With DFT-r2SCAN, we obtain for orthorhombic RhCoTlO4 [Pmmn, No. 59] a mass per unit volume of 7.51 g/cc, a decomposition energy (negative if stable) of 25 meV atom⁻¹, an E_coh per atom of 4.40 eV/atom and a density of states at the Fermi energy of 0.13 per eV per atom. Calculations on CaCu8As4 [I4/m] with DFT-r2SCAN yield a G of 23.7 GPa, a Young's modulus of 65.0 GPa, a Poisson coefficient of 0.37, a mass per unit volume of 6.97 g/cc, a bulk modulus of 85.7 GPa and a universal elastic anisotropy index of 1.9. Calculations on Mg2Pd2Sn [Immm] with BEEF-vdW yield a softest optical mode frequency at q = 0 (negative if unstable) of 45.74 cm-1. Calculations on Cu2S [P43212] with r2SCAN+SOC (remark: The undoped crystal's own electrons and holes change the coefficient by 10 μV/K or more up to 10¹⁹ per cm³ at 900 K, and the second set's often at heavier doping and lower temperature too. Those values, of which some even have their sign reversed, hang on the gap, and on giving electrons and holes the same relaxation time. r2SCAN usually makes a gap too narrow) yield a Seebeck coefficient Sa of the undoped material at 600 K of -558 μV K⁻¹, a Seebeck coefficient Sa of the undoped material at 900 K of -381 μV K⁻¹, an undoped thermopower at 600 K with ∇T along c of -554 μV K⁻¹ and an undoped thermopower at 900 K with ∇T along c of -390 μV K⁻¹. With DFT-r2SCAN, we obtain for tilasite (CaMgAsO4F) an unsigned quadrupole coupling constant (QCC) of Mg of 6.27 MHz, a highest zero-field quadrupole resonance frequency of the Mg nuclei of 1.77 MHz, a main component Vzz of the EFG tensor at As of 1.35 ×10²¹ V/m², an EFG asymmetry (As) of 0.90, an unsigned quadrupole coupling constant (QCC) of As of 10.2 MHz and a highest zero-field quadrupole resonance frequency of the As nuclei of 5.74 MHz. Calculations on Ba3ScNp2O9 [Cm] with DFT-r2SCAN yield an effective density of states in the valence band at 300 K of 6e+20 cm⁻³, an energy separation to the next valence band of the same spin of 0.01 eV and an energy separation between the spin-up and spin-down valence-band maxima of 0.29 eV. With DFT-r2SCAN, we obtain for triclinic CuMg2P2O8 [P-1, No. 2] (T = 600 K) a frequency at 50% cumulative lattice thermal conductivity for 100 nm grains of 101 cm-1 and a frequency at 90% cumulative lattice thermal conductivity for 100 nm grains of 263 cm-1. With DFT-HSE06, we obtain for B2AsP [Pna21] a formation energy from the elements of -0.29 eV/atom. With r2SCAN+rVV10, we obtain for rock-salt NdN (100) grown on cubic Ge (100) a separation work of 0.608 J/m², a minimum atom–atom distance between film and substrate of 3.20 Å and an interface dipole Δ of -1.60 eV. With DFT-r2SCAN, we obtain for tetragonal IrCrZnO6 [P42nm, No. 102] a Zn RMS displacement per axis at 298 K of 0.074 Å, a Cr RMS displacement per axis at 298 K of 0.062 Å, an Ir RMS displacement per axis at 298 K of 0.051 Å and an O RMS displacement per axis at 298 K of 0.074 Å. Calculations on tetragonal AmRa4O5 [I4, No. 79] with DFT-r2SCAN yield a 6d orbital population per Am atom (occupied states) of 1.1, an Am 6d-band center vs. EF (occupied states) of -4.05 eV, a 5f orbital population per Am atom (occupied states) of 6.7, an Am 5f-band center vs. EF (occupied states) of -0.30 eV, a 2p orbital population per O atom (occupied states) of 5.1 and an O 2p-band center vs. EF (occupied states) of -3.85 eV. With GW (G0W0@HSE06), we obtain for cubic cesium magnesium trichloride [Pm-3m, No. 221] (lattice fixed to that of CsCdCl3) a calculated minimum direct band gap of 7.100 eV. In the lab, unstrained CsMgCl3 (P63/mmc) shows a band gap of 8.5 eV. With DFT (LDA), we obtain for a (010)-oriented surface of monoclinic ordered Rb0.2Na0.8I [C2/m, No. 12] (film thickness 4.6 Å) a calculated bandgap of 3.75 eV. Calculations on Pbcn FeAl3Si2(001) on Pnma SrSnO3(101), fit 2 with r2SCAN+rVV10 (remark: this method failed a lab check: work of separation) yield a separation work of 3.23 J/m². Calculations on Sr2PtCoSi2 [P-4m2] with DFT-PBEsol yield a volume per atom of 22.6 Å³ per atom. Calculations on monoclinic Cu3SrRb2F12 [C2/m, No. 12] with DFT-r2SCAN yield a Sr 4d partial density of states at the Fermi level per eV per Sr atom of 0.001, a Cu 3d partial density of states at the Fermi level per eV per Cu atom of 0.80 and a F 2p partial density of states at the Fermi level per eV per F atom of 0.11. Calculations on monoclinic La6Ge3I5 [C2/m, No. 12] with r2SCAN+rVV10 yield a g(EF) of 0.23 per eV per atom. With DFT-PBEsol, we obtain for cubic Al3Ge [Fm-3m, No. 225] a softest optical mode frequency at q = 0 (negative if unstable) of 129.6 cm-1. Calculations on orthorhombic CdMg2S3 [Cmc21, No. 36] with DFT-r2SCAN yield a compression modulus of 60 GPa. Calculations on trigonal Zn6RuY2 [P-3m1, No. 164] with DFT-r2SCAN yield an interband part of Im ε(ω) at a photon energy of 3 eV of 13 and an interband part of Im ε(ω) at a photon energy of 5 eV of 6.2. With DFT-r2SCAN, we obtain for orthorhombic Zn5AuCu6 [Immm, No. 71] a g(EF) of 0.26 per eV per atom. With DFT-r2SCAN, we obtain for trigonal MgSrBaF6 [P-31c, No. 163] a volume per atom of 17.6 Å³ per atom. With DFT-r2SCAN, we obtain for monoclinic ULi2GeSe4 [P2/m, No. 10] a main component Vzz of the EFG tensor at Ge of 1.33 ×10²¹ V/m², an EFG asymmetry (Ge) of 0.43, an unsigned quadrupole coupling constant (QCC) of Ge of 6.29 MHz and a highest zero-field quadrupole resonance frequency of the Ge nuclei of 1.03 MHz. With DFT-r2SCAN, we obtain for tetragonal Zr2Y17N21 [P4/mmm, No. 123] a calculated bandgap of 0.00 eV.